Calculated properties

Task: estimate the HSE06 hybrid DFT result for BaHf(BO3)2 [R-3].
Answer: calculated least direct gap 6.61 eV

Task: estimate the HSE06 hybrid DFT result for CsRb2CoCl5 [#140].
Answer: calculated least direct gap 4.67 eV

Q: What does r2SCAN+U+rVV10 give for RbTlNiBr6 [#149]?
A: The calculated least direct gap is 1.96 eV and the calculated band gap with spin-orbit coupling is 1.81 eV.

Q: What does HSE06 hybrid DFT give for Ag3ReCl2F6 [C2/m]?
A: The calculated least direct gap is 1.48 eV.

Q: What does HSE06 hybrid DFT give for BeSiN2 [R32]?
A: The calculated least direct gap is 5.02 eV, the density is 2.68 g/cm³ and the energy above competing phases is 147 meV/atom.
When BeSiN2 (wurtzite, P63mc) is measured, the density is 3.12 g/cm³ (pycnometric).

Task: estimate the HSE06 hybrid DFT result for MnIrAsO6 [#163].
Answer: calculated least direct gap 0.61 eV

Q: What does HSE06 hybrid DFT give for barite-type BaBeF4?
A: The calculated least direct gap is 10.07 eV and the calculated band gap with spin-orbit coupling is 10.05 eV.

Q: What does HSE06 hybrid DFT give for Rb3Ce(BO3)2 [P-3m1]?
A: The calculated least direct gap is 2.82 eV.

Task: estimate the HSE06 hybrid DFT result for MnV3O8 [Cm].
Answer: calculated least direct gap 1.52 eV

Q: What does HSE06 hybrid DFT give for FeGa3O6 [#187]?
A: The calculated least direct gap is 3.23 eV.
Measurements on Ga1.5Fe0.5O3 (alloy, C2/m) find a smallest direct gap of 3.68 eV (film, doped, optical transmission).

Task: estimate the r2SCAN+rVV10 result for Ca3GeBr8 [R-3m].
Answer: calculated least direct gap 3.79 eV

Q: What does HSE06 hybrid DFT give for ordered MgSe0.75S0.25 [#25]?
A: The calculated least direct gap is 3.72 eV and the calculated band gap with spin-orbit coupling is 3.62 eV.

Task: estimate the HSE06 hybrid DFT result for Cs2(SH)I [P21/m].
Answer: calculated least direct gap 4.54 eV, calculated band gap with spin-orbit coupling 4.48 eV and calculated least direct gap with spin-orbit coupling 4.48 eV

Q: What does HSE06 hybrid DFT give for Li3Ti3VO8 [#12]?
A: The calculated least direct gap is 1.30 eV.

Q: What does HSE06 hybrid DFT give for Na2Cu2HfS4 [#12]?
A: The calculated least direct gap is 0.92 eV and the calculated band gap with spin-orbit coupling is 0.92 eV.

Q: What does r2SCAN meta-GGA give for SrRhCuH6 [#149]?
A: The calculated least direct gap is 1.31 eV.

Task: estimate the r2SCAN meta-GGA result for MgCuAs [#62].
Answer: calculated least direct gap 0.25 eV

Q: What does HSE06 hybrid DFT give for CuTaF6 [#12]?
A: The calculated least direct gap is 3.33 eV, the calculated band gap with spin-orbit coupling is 3.21 eV and the calculated least direct gap with spin-orbit coupling is 3.24 eV.

Q: What does r2SCAN meta-GGA give for Zr4ON3F5 [#14]?
A: The calculated least direct gap is 2.97 eV.

Q: What does r2SCAN+rVV10 give for RbLiTcBr6 [P-31c]?
A: The calculated least direct gap is 1.92 eV.

Task: estimate the HSE06 hybrid DFT result for elpasolite Rb2NaYF6 [#225].
Answer: calculated least direct gap 8.84 eV and calculated band gap with spin-orbit coupling 8.83 eV

Q: What does HSE06 hybrid DFT give for Sr2P2S6·10H2O [#2]?
A: The calculated least direct gap is 4.58 eV and the calculated band gap with spin-orbit coupling is 4.55 eV.

Q: What does r2SCAN meta-GGA give for InI [#63]?
A: The calculated least direct gap is 1.62 eV.

Q: What does r2SCAN+rVV10 give for Sr2ZnSnSe5 [#36]?
A: The calculated least direct gap is 0.26 eV and the calculated band gap with spin-orbit coupling is 0.21 eV.